Calculated properties

| Crystal | Space group | lab value | Method | Atomic volume [A^3/atom] |
|---|---|---|---|---|
| NaBeB<sub>3</sub>O<sub>6</sub> | C222<sub>1</sub>, #20 | NaBeB3O6 (Pna21): volume = 10.85 Å³/atom (293 K, diffraction) | PBEsol | 11 |